LiZn (Fd-3m, 16 atoms per cell) | experimental | conventional cell volume 240.8 Å³, or 15.05 Å³ per atom
TiNiSn (F-43m, Z = 4, powder XRD) | experimental | conventional cell volume 209.5 Å³, or 17.46 Å³ per atom
Pb (ccp, Fm-3m, 4 atoms per cell) | experimental | conventional cell volume 120.6 Å³, or 30.16 Å³ per atom
AuCd (β1 (B2), Pm-3m, Z = 1, stable above 60-80 °C) | experimental | conventional cell volume 36.7 Å³, or 18.35 Å³ per atom
Na3SbS3 (P213, Z = 4, 295 K, powder X-ray diffraction) | experimental | conventional cell volume 659.1 Å³, or 23.54 Å³ per atom
Ba2YCu3O7 (Pmmm, Z = 1, diffraction) | experimental | conventional cell volume 173.3 Å³, or 13.33 Å³ per atom
Sb2O3 (senarmontite (cubic), Fd-3m, Z = 16) | experimental | conventional cell volume 1368 Å³, or 17.10 Å³ per atom
CrH6CN3ClO3 (Pnma, Z = 4, 100 K, diffraction) | experimental | conventional cell volume 661.3 Å³, or 11.02 Å³ per atom